First-principles data

Ge₄₇Se₃₇S₁₆ glass by r²SCAN (remark: a learned potential made the glass) → static relative permittivity εr 17.460
P63/mmc Nb2AlC(0001) on P-3m1 Ge2Sb2Te5(0001) by r2SCAN+rVV10 (remark: this method failed a lab check: work of separation) → work of separation W_sep 2.56 J m⁻²
orthorhombic Al₂O₄Sr (Ama2) by HSE → calculated bandgap 5.57 eV; vs measured: Al2O4Sr (P21): optical gap = 6.5 eV (onset of fundamental absorption in VUV spectra)
orthorhombic AlGeO₅Y (Pbam) by r²SCAN → Vzz at the Ge nucleus 4.21 ×10²¹ V/m², EFG asymmetry (Ge) 0.23, Ge quadrupolar coupling magnitude 20.0 MHz, highest pure quadrupole resonance frequency of germanium 3.31 MHz
hexagonal BaHfO₉Si₃ (P-6c2), absolute temperature 600 K by r²SCAN → cubic force at classical thermal amplitudes (% of harmonic) 19, percentage of the inverse lifetime of heat-carrying phonons due to four-phonon collisions 17, tunnelling contribution as a percentage of thermal conductivity 30
hexagonal Hf₂TaZn₆ (P6/mmm) by r²SCAN → unscreened Drude plasma frequency ħω_p 3.79 eV, smallest eigenvalue of the unscreened plasma frequency tensor 3.24 eV, lowest plasmon frequency 16.45 eV, opaque-surface solar absorptance α_sol 48 %, light transmittance τv of a 10 nm layer 28 %, width of the hyperbolic region 0.00 eV
monoclinic HKO₄RaSi (P2₁) by r²SCAN → average volume per atom 15.9 Å³/atom
anti-Ruddlesden-Popper Ba₄OSb₂ (I4/mmm), (103)-oriented surface, terminated by a half-occupied layer of Ba over Sb, from the bulk band edges by HSE → E_vac − E_VBM 2.05 eV
tetragonal FeGe₂ (I4/mcm), under biaxial strain of +1.6% in the (110) plane by SevenNet-0 (machine-learned potential) → average volume per atom 14.6 Å³/atom
monoclinic MoNi₂W (Pm) by r²SCAN → perceptual lightness L* 81, CIE a* -1, CIE b* 1, C*ab 2
MgTa4Se8 (C2/m) by r²SCAN → Ta 5d electron count per atom (filled states) 3.9, occupied Ta 5d band center relative to the valence band maximum -2.85 eV, Se 4p electron count per atom (filled states) 4.5, occupied Se 4p band center relative to the valence band maximum -3.31 eV
silver gallium selenide (101) (I-42d)/zinc tin arsenide (101) (I-42d) heterojunction by r2SCAN+rVV10 with HSE06 band edges (remark: this method missed its lab check) → barrier height for holes going from AgGaSe₂ to ZnSnAs₂ -1.07 eV, barrier height for electrons going from ZnSnAs₂ to AgGaSe₂ -0.33 eV
hexagonal CaGa₂Ir₃ (P6/mmm) by r²SCAN → abs. cross section per particle volume (small sphere in water, 400–700 nm) 23 μm²/μm³, abs. cross section per particle volume (small sphere in water, 700–1350 nm) 3.3 μm²/μm³
trigonal Hf₃S₅Se₅Sn₂ (P3m1), Ga_Sn (site 2 of 2), 1 out of 6 by r2SCAN+rVV10 (remark: doubtful: the moment doesn't fit the electron count, so bands are partly filled on this k-mesh) → calculated width of the largest electronic gap close to EF 0.387 eV, calculated ε(lowest unoccupied) − ε(highest occupied) 0.000 eV
cubic Al₁₆Ir₇Zr₆ (Fm-3m) by r²SCAN (remark: metallic, and in good metals electrons carry most of the heat) → Pugh's ductility index (B/G) 1.76, longitudinal sound velocity 5.99 km s⁻¹, speed of sound (transverse waves) 3.40 km s⁻¹, average sound velocity 3.78 km s⁻¹, ΘD 447 K, minimum phonon thermal conductivity 1.1 W/(m K)
monoclinic CuF₅KOV (Cc) by r2SCAN+U → mass per unit volume 3.31 g/cm³, energy above the convex hull of competing phases 37 meV/atom
monoclinic Sb₂ScSe₆Tl₃ (C2/m), 121Sb Mössbauer effect by r2SCAN+rVV10 → Sb isomer shift relative to InSb -7.73 mm/s, Sb quadrupole interaction eQV_zz 0.59 mm/s, Vzz at the Sb nucleus -1.35 ×10²¹ V/m², EFG asymmetry (Sb) 0.06
cubic Pb₃Th (Pm-3m) by r²SCAN → slope of ω(P) for the highest-energy phonon 3.8 cm-1/GPa, −∂ln ν/∂ln V for the topmost phonon mode 2.40, lowest mode gamma of vibrations at 50 cm-1 or higher 1.5, bulk modulus 64 GPa
tetragonal Cl₂OPd₂ (I4₁/amd) by HSE → calculated smallest direct gap 2.73 eV, calculated fundamental gap including spin–orbit effects 2.49 eV
TiCo₂/zinc oxide (10-10) contact by r2SCAN with HSE06 band edges (remark: this method failed its lab check) → ΦBn -0.28 eV, ΦBp 2.78 eV
triclinic Co₂GeMn₂Si (P1) by r²SCAN → average volume per atom 12.4 Å³/atom
rhombohedral Al₃CoW₂ (R-3m) by r²SCAN → ΔEf -0.26 eV atom⁻¹
Mn2GeI6, neutral Mn-on-Ge antisite in a sheet, 36-atom cell, from the pure elements by r2SCAN+rVV10 (remark: not the ground state; doubtful: it includes the strain energy of another functional's geometry) → formation energy -1.56 eV
tetragonal HfMo₅ (P4/mmm) by GGA-PBEsol → min. optical phonon freq. at Γ (imag. as negative) 84.45 1/cm, phonon resistivity ρph perpendicular to c at room temperature 5.492 μΩ·cm, phonon resistivity ρph parallel to c at room temperature 7.802 μΩ·cm, e-ph coupling constant 0.238, conduction-electron mean free path at room temperature 16.44 nm